DFT results

With r²SCAN+rVV10, we obtain for P4̄2₁m barium trisulfide (001) covered by P4₂/nmc hafnium oxide (001) a work of separation of 0.56 J/m², a shortest distance across of 2.50 Å and an interface dipole of 0.43 eV.
With r²SCAN, we obtain for LiBaScSe3 (Cmcm) a volume of 25 Å³ per atom.
With r²SCAN + spin-orbit coupling, we obtain for La12MgCo6 (Im-3) an orbital moments (spins along b, Co) of 0.039 μB, an orbital moments (spins along c, La) of -0.004 μB and an orbital moments (spins along c, Co) of 0.039 μB.
With r²SCAN, we obtain for SrW₃ (No. 63) a volume of 27 Å³ per atom.
With PBEsol, we obtain for W2RuNi (Pmm2) (+2% uniaxial strain along [001]) a mean Fermi velocity of 3.449 10⁵ m/s, an energy relative to the unstrained cell of 5.593 meV/atom and a uniaxial stress, positive in tension of 6.564 GPa.
With r²SCAN, we obtain for the Ti₂C (111) surface (No. 227) (top layer a half-occupied layer of C, then 4 Ti) an outer atoms move out from slab middle (C) of -0.20 Å.
In experiments on Ta5Si3 (I4/mcm), the formation enthalpy is -419.2 kJ/mol (powder, Knudsen effusion or EMF measurements). Calculations on α-Ta₅Si₃ (No. 140) with r²SCAN-L yield a formation energy of -0.6 eV per atom.
With r²SCAN, we obtain for wurtzite-derived Zn₂PN₃ a largest shear thickness coupling k2 of 2.1 %, a largest clamped film e31f of 0.63 C/m² and a largest harvesting figure of 4.3 GPa.
Calculations on Ba₃AsCl₃ (No. 221) with r²SCAN+rVV10 yield an electron density of states mass of 1.3 m_e, an effective density of conduction states at 300 K of 3.5e+19 per cm³, a distance to the next conduction band of 0.00 eV, a hole mass of 0.43 m_e, a hole density of states mass of 1.0 m_e and an effective density of valence states at 300 K of 2.6e+19 per cm³.
Calculations on NiO (No. 166) (-0.75% strain applied along the [11̄00] axis) with PBEsol yield a net magnetic moment of 0.0 μB per atom.
Calculations on YScCr₂B₈ (No. 26) with r²SCAN yield a largest spin moment within a sphere of 1.56 μB, a mean spin splitting in the top 1 eV of filled states of 0.008 eV, a mean spin splitting in the bottom 1 eV of empty states of 0.015 eV and a best other order less best altermagnet of 25 meV per magnetic atom.
With HSE06, we obtain for AgMnIn4S8 (R3m) a calculated band gap of 0.0 eV.
Calculations on AgCu₂Cl₆ (No. 2) with r²SCAN+U+rVV10 yield a Curie temperature of 58 K, a mean field temperature of 92 K, a Curie Weiss temperature of 92 K, a magnon bandwidth of 100 meV, a spin wave stiffness of 91 meV Å² and an exchange stiffness of 0.55 pJ/m.
Calculations on C₇H₅ClO₃ (No. 14) with HSE06 yield a calculated least direct gap of 3.68 eV and a calculated band gap with spin-orbit coupling of 3.61 eV.
Calculations on the Cu₂S (102) surface (No. 96) with the study of adsorption in HSE06+D4 (starting from r²SCAN's structures) yield an adsorption energy of C by HSE06+D4 of 4.72 eV.
Calculations on FeO (No. 15) with HSE06 yield a calculated band gap of 2.3 eV.